DFT results

compound  space group  case  method  remark  result  experimental value
neodymium tantalate (NdTaO4)  C2/c, #15  -  r2SCAN0  -  electronic part of the relative permittivity (ε_el) 3.91; frequency of the lowest Γ-point optical mode 110 cm^-1; highest zone-centre phonon wavenumber with the longitudinal-optical (LO) correction 861 cm^-1  electronic permittivity = 4.57 (M-type fergusonite, I2/a, ceramic, 300 K, infrared reflectivity fit)
CaFeOS  P63mc  -  r2SCAN and HSE06  -  electronic part of the relative permittivity (ε_el) 5.04; lattice contribution to the permittivity ε_latt 6.11; refractive index 2.24; double refraction 0.289; reflectivity below the band gap 0.147; electronic part of the polarisability (α_el) 9.32 Å³ per formula unit  -
MnGe2Te2F2  P-4m2, #115  -  r2SCAN and PBEsol+U  has imaginary modes  electronic part of the relative permittivity (ε_el) 12.1; refractive index 3.48; double refraction 0.733; reflectivity below the band gap 0.307; electronic part of the polarisability (α_el) 27.5 Å³ per formula unit; maximum polar LO phonon wavenumber 344 cm^-1  -
rubidium chromate (Rb2CrO4)  Pnma, #62  -  DFT (r2SCAN)  -  electronic part of the relative permittivity (ε_el) 2.69; lattice contribution to the permittivity ε_latt 3.91; refractive index 1.64; double refraction 0.012; reflectivity below the band gap 0.059; electronic part of the polarisability (α_el) 11.2 Å³ per formula unit  refractive index = 1.71 (orthorhombic, at 589 nm)
yttrium iron garnet (YIG)  -  geometry: r2SCAN+U  DFT-PBEsol  on the structure from r²SCAN+U  electronic part of the relative permittivity (ε_el) 9.98  electronic permittivity = 5 (garnet, approximate value)
BaSi7P10  P1, #1  -  hybrid DFT (HSE06)  -  electronic part of the relative permittivity (ε_el) 9.38; refractive index 3.06; double refraction 0.064; reflectivity below the band gap 0.258; electronic part of the polarisability (α_el) 65.4 Å³ per formula unit  -
Ca2ZrVO6  P21/c, #14  -  r2SCAN+U and HSE06  -  electronic part of the relative permittivity (ε_el) 4.73; lattice contribution to the permittivity ε_latt 57.6; refractive index 2.17; double refraction 0.055; reflectivity below the band gap 0.137; electronic part of the polarisability (α_el) 15.7 Å³ per formula unit  -
InSnVF6  P1, #1  -  r2SCAN+U+rVV10 and HSE06  -  electronic part of the relative permittivity (ε_el) 3.22; lattice contribution to the permittivity ε_latt 14.7; refractive index 1.79; double refraction 0.109; reflectivity below the band gap 0.081; electronic part of the polarisability (α_el) 14.3 Å³ per formula unit  -
oldhamite (calcium sulfide)  -  r2SCAN-D4 optimized structure  DFT (r2SCAN)  -  electronic part of the relative permittivity (ε_el) 4.60  -
spinel CdCr2O4  Fd-3m  -  hybrid DFT (HSE06)  -  electronic part of the relative permittivity (ε_el) 4.48; refractive index 2.12; double refraction 0.000; reflectivity below the band gap 0.128; electronic part of the polarisability (α_el) 10.3 Å³ per formula unit  electronic permittivity = 4.6 (cubic spinel, single crystal, infrared reflectivity fit)
lithium lutetium silicate (LiLuSiO4)  Pnma, #62  -  r2SCANh  -  electronic part of the relative permittivity (ε_el) 2.95; frequency of the lowest Γ-point optical mode 71 cm^-1; highest zone-centre phonon wavenumber with the longitudinal-optical (LO) correction 1091 cm^-1  -
LiLa2OsO6  P21/c, #14  -  hybrid DFT (HSE06)  -  electronic part of the relative permittivity (ε_el) 4.75; refractive index 2.18; double refraction 0.041; reflectivity below the band gap 0.138; electronic part of the polarisability (α_el) 16.5 Å³ per formula unit  -
Ca5Co2Sc2O12  C2  -  hybrid DFT (HSE06)  -  electronic part of the relative permittivity (ε_el) 4.31; refractive index 2.08; double refraction 0.275; reflectivity below the band gap 0.122; electronic part of the polarisability (α_el) 32.0 Å³ per formula unit  -
MgBeSe2  I-42d  -  hybrid DFT (HSE06)  -  electronic part of the relative permittivity (ε_el) 4.95; refractive index 2.22; double refraction 0.007; reflectivity below the band gap 0.144; electronic part of the polarisability (α_el) 11.6 Å³ per formula unit  -